## NdCoIn2 (space group Pmma)
r2SCAN meta-GGA results
remark: 4f levels left out
calculated bandgap energy: 0.00 eV

## LiPoO2Br (space group P21/m)
r2SCAN meta-GGA results
calculated bandgap energy: 3.67 eV

## NbWIr6 (space group P-6m2)
HSE06 hybrid DFT results
calculated bandgap energy: 0.00 eV

## 4H-ZnS (space group P63mc), +1% biaxial strain in the (11-20) plane
HSE06 hybrid DFT results
calculated bandgap energy: 3.25 eV
observed: unstrained ZnS (4H, P63mc): band gap 3.85 eV

## Hf2TaSi2 (space group P4/mbm)
r2SCAN meta-GGA results
calculated bandgap energy: 0.00 eV

## Li3Pa2PuSe6 (space group C2/m)
HSE06 hybrid DFT results
remark: HSE06 closes the semilocal gap, though in our runs on magnetic salts it nearly always widened so narrow a gap, so its electrons may have settled in another state
calculated bandgap energy: 0.00 eV

## MgRu2P2 (space group I4/mmm)
HSE06 hybrid DFT results
calculated bandgap energy: 0.00 eV

## BiGaHf2Ti4O16 (space group P-1)
G0W0 with spin-orbit coupling results
calculated bandgap energy: 3.73 eV

## MgAgAs-type TiPtGe, -0.8% biaxial strain in the (001) plane
r2SCAN meta-GGA results
calculated bandgap energy: 1.07 eV

## TlGaTe2 (space group I4/mcm)
HSE06 hybrid DFT results
calculated bandgap energy: 0.90 eV
observed: band gap 0.84 eV (thermal gap from electrical transport)

## L12 VPd3
WC results
remark: not the ground state
calculated bandgap energy: 0.00 eV

## Bi2NiTcO6 (space group P21/c)
HSE06 hybrid DFT results
calculated bandgap energy: 2.19 eV

## LaO2 (space group P-1)
r2SCAN meta-GGA results
calculated bandgap energy: 0.85 eV

## PdAuBi (space group I4mm)
HSE06 hybrid DFT results
calculated bandgap energy: 0.00 eV

## V13Mo2 (space group P-1)
r2SCAN meta-GGA results
calculated bandgap energy: 0.00 eV

## KRb3Sr4Bi4 (space group I4mm)
HSE06 hybrid DFT results
calculated bandgap energy: 1.16 eV

## Hf3TiFe2 (space group Amm2)
rVV10 results
calculated bandgap energy: 0.00 eV

## LaCuO3 (space group Ama2)
optB88-vdW results
calculated bandgap energy: 0.77 eV

## ScRhCuSi2 (space group I-4m2)
HSE06 hybrid DFT results
calculated bandgap energy: 0.00 eV

## Co2ZnSn (space group Fm-3m)
HSE06 hybrid DFT results
calculated bandgap energy: 0.00 eV

## MgLu3O (space group Pm-3m)
HISS results
calculated bandgap energy: 0.00 eV

## ZnAl2SnN4 (space group I-4)
r2SCANh results
calculated bandgap energy: 2.97 eV

## ordered PtI0.5Br1.5 (space group P1)
LAK results
calculated bandgap energy: 1.57 eV

## Na2TaNbSe3Te (space group Cm)
HSE06 hybrid DFT results
calculated bandgap energy: 0.89 eV